- NaInBP2HO9 (P21/c, 60 atoms per cell, diffraction): cell volume (lab-measured) 667.2 Å³
- C6H8O2N3I (P-1, 40 atoms per cell, 298 K, diffraction): cell volume (lab-measured) 457.9 Å³
- TaN (hexagonal, P6/mmm, 6 atoms per cell): cell volume (lab-measured) 67.89 Å³
- Cu2Sb (Cu2Sb type, P4/nmm, Z = 2): cell volume (lab-measured) 96.95 Å³
- GdNi5 (D2d, P6/mmm, Z = 1): cell volume (lab-measured) 82.75 Å³
- FeTe (C38, P4/nmm, 4 atoms per cell): cell volume (lab-measured) 92.19 Å³
- U2N3 (hexagonal, La2O3 type, P-3m1, Z = 1): cell volume (lab-measured) 69.15 Å³
- NiSeO4 (Cmcm, 24 atoms per cell, diffraction): cell volume (lab-measured) 277.9 Å³
- CsBa2Nb3O10 (P4/mmm, Z = 1, diffraction): cell volume (lab-measured) 246.4 Å³
- C14H18Cl4MoN2 (C2/m, 78 atoms per cell, 293 K, diffraction): cell volume (lab-measured) 875.4 Å³
- InN (wurtzite, P63mc, 4 atoms per cell): cell volume (lab-measured) 61.97 Å³
- Al2O3 (corundum, R-3c, hexagonal axes, 30 atoms per cell, powder XRD): cell volume (lab-measured) 254.7 Å³
- UGe2 (Cmmm, 12 atoms per cell): cell volume (lab-measured) 245.7 Å³
- NbTe2 (C2/m, Z = 6, diffraction): cell volume (lab-measured) 471.6 Å³
- Ba2CdReO6 (Fm-3m, Z = 4, 300 K, powder X-ray diffraction): cell volume (lab-measured) 577 Å³
- CaF2 (Fm-3m, 12 atoms per cell, diffraction): cell volume (lab-measured) 163 Å³
- RbBr (NaCl type, Fm-3m, Z = 4): cell volume (lab-measured) 327.4 Å³
- HfZn2 (Fd-3m, 24 atoms per cell, experimental value quoted from Drašner and Blažina): cell volume (lab-measured) 392.2 Å³
- LuCu2Si2 (ThCr2Si2 type, I4/mmm, 10 atoms per cell, powder, 300 K, X-ray diffraction): cell volume (lab-measured) 152.6 Å³
- Cu2Se (C1 (fluorite or antifluorite type), Fm-3m, Z = 4): cell volume (lab-measured) 190 Å³
- Ho2Sb5 (P21/m, 28 atoms per cell, diffraction): cell volume (lab-measured) 766.2 Å³
- LiGa (NaTl type (B32), Fd-3m, Z = 8): cell volume (lab-measured) 239.1 Å³
- Ti2P3H7NO13 (P213, 104 atoms per cell, 295 K, diffraction): cell volume (lab-measured) 981.6 Å³
- Ba2ZnGe2OS6 (tetragonal, P-421m, Z = 2): cell volume (lab-measured) 598.9 Å³
- GaSe (ε (2H), P-6m2, Z = 4): cell volume (lab-measured) 194.7 Å³
- La3Sn7 (Cmmm, 20 atoms per cell, 293 K, diffraction): cell volume (lab-measured) 563 Å³
- EuC10 (Im-3, Z = 12, diffraction): cell volume (lab-measured) 1320 Å³
- InTeI (P21/c, Z = 4, diffraction): cell volume (lab-measured) 467.6 Å³
- NaNO3 (R-3c, hexagonal axes, 30 atoms per cell, diffraction): cell volume (lab-measured) 375 Å³
- CaV4Pd3O12 (Im-3, Z = 2, 300 K, diffraction): cell volume (lab-measured) 405.7 Å³
- C5H10O3N2 (P212121, 80 atoms per cell, diffraction): cell volume (lab-measured) 636.5 Å³
- Ca2ZnGe2O7 (melilite type, high-temperature polymorph, P-421m, Z = 2, average structure of incommensurate phase): cell volume (lab-measured) 327.8 Å³